{"compound": "MgO", "space_group": "F-43m", "observed": "MgO (Fm-3m): linear thermal expansion coefficient = 13.5 10⁻⁶/K (average), Grüneisen parameter = 1.52 (thermodynamic properties analysis), heat capacity = 35.4 J/(mol K) (300 K), standard entropy = 26.78 J/(mol K) (298 K)", "method": "PBEsol", "average linear thermal expansion coefficient at room temperature [ppm/K]": 5.241, "Grüneisen parameter at room temperature": 0.759, "molar heat capacity at constant pressure and 300 K [J/(mol K)]": 36.62, "entropy at 298.15 K [J/(mol K)]": 29.92}
{"compound": "PtNiTi2Ge2", "space_group": "P-4m2, #115", "method": "PBEsol", "average linear thermal expansion coefficient at room temperature [ppm/K]": 7.543, "Grüneisen parameter at room temperature": 1.548, "molar heat capacity at constant pressure and 300 K [J/(mol K)]": 138.54, "entropy at 298.15 K [J/(mol K)]": 168.72}
{"compound": "YSrSi2", "space_group": "Amm2, #38", "method": "PBEsol", "average linear thermal expansion coefficient at room temperature [ppm/K]": 11.14, "Grüneisen parameter at room temperature": 1.292, "molar heat capacity at constant pressure and 300 K [J/(mol K)]": 95.20, "entropy at 298.15 K [J/(mol K)]": 124.08}
{"compound": "CsCl-type HgLu", "method": "PET-OMAD-S (machine-learned potential)", "average linear thermal expansion coefficient at room temperature [ppm/K]": 17.15, "Grüneisen parameter at room temperature": 2.189, "molar heat capacity at constant pressure and 300 K [J/(mol K)]": 51.04, "entropy at 298.15 K [J/(mol K)]": 107.60}
{"compound": "Ru4CaSrP4", "space_group": "Cmmm, #65", "method": "PBEsol", "average linear thermal expansion coefficient at room temperature [ppm/K]": 18.04, "Grüneisen parameter at room temperature": 1.626, "molar heat capacity at constant pressure and 300 K [J/(mol K)]": 228.8, "entropy at 298.15 K [J/(mol K)]": 264.0}
{"compound": "WC-type MoP", "method": "r2SCAN", "average linear thermal expansion coefficient at room temperature [ppm/K]": 5.450, "Grüneisen parameter at room temperature": 1.504, "molar heat capacity at constant pressure and 300 K [J/(mol K)]": 42.96, "entropy at 298.15 K [J/(mol K)]": 41.38}
{"compound": "Cd3SnSe4", "space_group": "Pm-3m", "method": "r2SCAN", "average linear thermal expansion coefficient at room temperature [ppm/K]": 20.19, "Grüneisen parameter at room temperature": 2.351, "molar heat capacity at constant pressure and 300 K [J/(mol K)]": 204.56, "entropy at 298.15 K [J/(mol K)]": 359.28}
{"compound": "rocksalt ZrC", "space_group": "Fm-3m, #225", "observed": "linear thermal expansion coefficient = 6.73 10⁻⁶/K (293 to 1373 K), heat capacity = 37.9 J/(mol K) (298 K), standard entropy = 33.3 J/(mol K) (cubic, 298 K)", "method": "PBEsol", "average linear thermal expansion coefficient at room temperature [ppm/K]": 5.399, "Grüneisen parameter at room temperature": 1.562, "molar heat capacity at constant pressure and 300 K [J/(mol K)]": 37.94, "entropy at 298.15 K [J/(mol K)]": 33.06}
{"compound": "rock-salt SnAs", "space_group": "Fm-3m", "system": "at 1 GPa", "method": "PET-OMAD-S (machine-learned potential)", "average linear thermal expansion coefficient at room temperature [ppm/K]": 16.33, "Grüneisen parameter at room temperature": 2.056, "molar heat capacity at constant pressure and 300 K [J/(mol K)]": 50.16, "entropy at 298.15 K [J/(mol K)]": 86.56}
{"compound": "NaCl-type LiBr", "observed": "linear thermal expansion coefficient = 49 10⁻⁶/K (273 K), Grüneisen parameter = 1.94 (NaCl structure, from thermal data), heat capacity = 12 cal/(mol K) (298 K), standard entropy = 74.3 J/(mol K) (298 K)", "method": "PET-OMAD-S (machine-learned potential)", "average linear thermal expansion coefficient at room temperature [ppm/K]": 38.47, "Grüneisen parameter at room temperature": 1.738, "molar heat capacity at constant pressure and 300 K [J/(mol K)]": 49.96, "entropy at 298.15 K [J/(mol K)]": 72.42}
{"compound": "B2AsP", "space_group": "Cm, #8", "method": "PBEsol", "average linear thermal expansion coefficient at room temperature [ppm/K]": 3.170, "Grüneisen parameter at room temperature": 0.699, "molar heat capacity at constant pressure and 300 K [J/(mol K)]": 64.00, "entropy at 298.15 K [J/(mol K)]": 52.04}
{"compound": "Cd2SnSiAs4", "space_group": "I-4", "method": "PET-OMAD-S (machine-learned potential)", "average linear thermal expansion coefficient at room temperature [ppm/K]": 8.329, "Grüneisen parameter at room temperature": 0.972, "molar heat capacity at constant pressure and 300 K [J/(mol K)]": 188.00, "entropy at 298.15 K [J/(mol K)]": 298.56}
{"compound": "AlLiSi", "space_group": "F-43m, #216", "method": "PET-OMAD-S (machine-learned potential)", "average linear thermal expansion coefficient at room temperature [ppm/K]": 11.04, "Grüneisen parameter at room temperature": 1.053, "molar heat capacity at constant pressure and 300 K [J/(mol K)]": 63.99, "entropy at 298.15 K [J/(mol K)]": 61.92}
{"compound": "Al3Ru4Ge", "space_group": "Im-3m, #229", "method": "r2SCAN", "average linear thermal expansion coefficient at room temperature [ppm/K]": 8.177, "Grüneisen parameter at room temperature": 1.994, "molar heat capacity at constant pressure and 300 K [J/(mol K)]": 184.96, "entropy at 298.15 K [J/(mol K)]": 208.16}
{"compound": "A15 IrNb3", "method": "PBEsol", "average linear thermal expansion coefficient at room temperature [ppm/K]": 5.408, "Grüneisen parameter at room temperature": 1.632, "molar heat capacity at constant pressure and 300 K [J/(mol K)]": 97.00, "entropy at 298.15 K [J/(mol K)]": 132.52}
{"compound": "Ga2Cu2Se3S", "space_group": "C2, #5", "method": "r2SCAN", "average linear thermal expansion coefficient at room temperature [ppm/K]": 8.925, "Grüneisen parameter at room temperature": 1.064, "molar heat capacity at constant pressure and 300 K [J/(mol K)]": 188.16, "entropy at 298.15 K [J/(mol K)]": 275.36}
{"compound": "Pt6SnZr", "space_group": "Fm-3m, #225", "method": "PBEsol", "average linear thermal expansion coefficient at room temperature [ppm/K]": 9.815, "Grüneisen parameter at room temperature": 2.809, "molar heat capacity at constant pressure and 300 K [J/(mol K)]": 199.52, "entropy at 298.15 K [J/(mol K)]": 325.60}
{"compound": "HfGe", "space_group": "Fm-3m, #225", "method": "PET-OMAD-S (machine-learned potential)", "average linear thermal expansion coefficient at room temperature [ppm/K]": 8.186, "Grüneisen parameter at room temperature": 1.467, "molar heat capacity at constant pressure and 300 K [J/(mol K)]": 47.74, "entropy at 298.15 K [J/(mol K)]": 69.86}
{"compound": "antifluorite Na2Se", "method": "PBEsol", "average linear thermal expansion coefficient at room temperature [ppm/K]": 26.59, "Grüneisen parameter at room temperature": 1.317, "molar heat capacity at constant pressure and 300 K [J/(mol K)]": 74.13, "entropy at 298.15 K [J/(mol K)]": 111.42}
{"compound": "Zr3HfO8", "space_group": "I-42m, #121", "method": "PBEsol", "average linear thermal expansion coefficient at room temperature [ppm/K]": 11.40, "Grüneisen parameter at room temperature": 2.264, "molar heat capacity at constant pressure and 300 K [J/(mol K)]": 232.7, "entropy at 298.15 K [J/(mol K)]": 229.7}
{"compound": "Ru2SrP2", "space_group": "I4/mmm, #139", "method": "PET-OMAD-S (machine-learned potential)", "average linear thermal expansion coefficient at room temperature [ppm/K]": 9.996, "Grüneisen parameter at room temperature": 1.040, "molar heat capacity at constant pressure and 300 K [J/(mol K)]": 111.80, "entropy at 298.15 K [J/(mol K)]": 139.40}
{"compound": "AgGaTe2", "space_group": "I-42d", "observed": "linear thermal expansion coefficient = 9.12 10⁻⁶/K (chalcopyrite, 301 K, average over axes, X-ray powder diffraction), standard entropy = 186.8 J/(mol K) (298 K, EMF)", "method": "PET-OMAD-S (machine-learned potential)", "average linear thermal expansion coefficient at room temperature [ppm/K]": 9.082, "Grüneisen parameter at room temperature": 0.937, "molar heat capacity at constant pressure and 300 K [J/(mol K)]": 97.32, "entropy at 298.15 K [J/(mol K)]": 177.88}
{"compound": "SnMo6Ge", "space_group": "Pm-3, #200", "method": "PET-OMAD-S (machine-learned potential)", "average linear thermal expansion coefficient at room temperature [ppm/K]": 6.447, "Grüneisen parameter at room temperature": 1.788, "molar heat capacity at constant pressure and 300 K [J/(mol K)]": 187.36, "entropy at 298.15 K [J/(mol K)]": 232.48}
{"compound": "Mg2Si2AsP3", "space_group": "C2, #5", "method": "r2SCAN", "average linear thermal expansion coefficient at room temperature [ppm/K]": 3.461, "Grüneisen parameter at room temperature": 0.480, "molar heat capacity at constant pressure and 300 K [J/(mol K)]": 168.64, "entropy at 298.15 K [J/(mol K)]": 186.64}
{"compound": "B1 YSe", "method": "PBEsol", "average linear thermal expansion coefficient at room temperature [ppm/K]": 13.17, "Grüneisen parameter at room temperature": 1.978, "molar heat capacity at constant pressure and 300 K [J/(mol K)]": 49.64, "entropy at 298.15 K [J/(mol K)]": 75.22}
{"compound": "Ru3Zr2Si", "space_group": "P-3m1", "method": "PBEsol", "average linear thermal expansion coefficient at room temperature [ppm/K]": 6.939, "Grüneisen parameter at room temperature": 1.858, "molar heat capacity at constant pressure and 300 K [J/(mol K)]": 139.98, "entropy at 298.15 K [J/(mol K)]": 170.94}
{"compound": "TlKBr2", "space_group": "P4/mmm, #123", "method": "PBEsol", "average linear thermal expansion coefficient at room temperature [ppm/K]": 37.47, "Grüneisen parameter at room temperature": 1.745, "molar heat capacity at constant pressure and 300 K [J/(mol K)]": 104.44, "entropy at 298.15 K [J/(mol K)]": 218.40}
{"compound": "BaSrMg4As4", "space_group": "C2/m", "method": "PET-OMAD-S (machine-learned potential)", "average linear thermal expansion coefficient at room temperature [ppm/K]": 14.75, "Grüneisen parameter at room temperature": 1.354, "molar heat capacity at constant pressure and 300 K [J/(mol K)]": 239.2, "entropy at 298.15 K [J/(mol K)]": 341.1}
{"compound": "body-centered cubic Sr", "observed": "Sr (Fm-3m): linear thermal expansion coefficient = 22.5 10⁻⁶/K (298 K), Grüneisen parameter = 0.9, heat capacity = 26.9 J/(mol K) (288 K); Sr (α, Fm-3m): standard entropy = 52.3 J/(mol K) (298 K)", "method": "LDA", "average linear thermal expansion coefficient at room temperature [ppm/K]": 24.34, "Grüneisen parameter at room temperature": 1.163, "molar heat capacity at constant pressure and 300 K [J/(mol K)]": 26.07, "entropy at 298.15 K [J/(mol K)]": 53.51}
{"compound": "wurtzite BN", "observed": "linear thermal expansion coefficient = 2.7 10⁻⁶/K (wurtzite (w-BN)), heat capacity = 16.51 J/(mol K) (w-BN (wurtzite), 300 K); BN (phase not stated): standard entropy = 14.8 J/(mol K) (298 K)", "method": "PET-OMAD-S (machine-learned potential)", "average linear thermal expansion coefficient at room temperature [ppm/K]": 1.745, "Grüneisen parameter at room temperature": 0.794, "molar heat capacity at constant pressure and 300 K [J/(mol K)]": 17.100, "entropy at 298.15 K [J/(mol K)]": 7.284}
{"compound": "half-Heusler MgCuSb", "space_group": "F-43m", "method": "r2SCAN", "average linear thermal expansion coefficient at room temperature [ppm/K]": 15.95, "Grüneisen parameter at room temperature": 1.805, "molar heat capacity at constant pressure and 300 K [J/(mol K)]": 72.99, "entropy at 298.15 K [J/(mol K)]": 102.09}
{"compound": "tetragonal zircon VBiO4", "observed": "VBiO4 (monoclinic, C2/c): linear thermal expansion coefficient = 4.664 10⁻⁶/K (ceramic, 298 to 508 K, dilatometry)", "method": "PBEsol", "average linear thermal expansion coefficient at room temperature [ppm/K]": 6.921, "basal-plane linear expansion coefficient α⊥ at room temperature [ppm/K]": 4.236, "αc at room temperature [ppm/K]": 12.29, "Grüneisen parameter at room temperature": 1.087, "molar heat capacity at constant pressure and 300 K [J/(mol K)]": 117.18, "entropy at 298.15 K [J/(mol K)]": 144.30}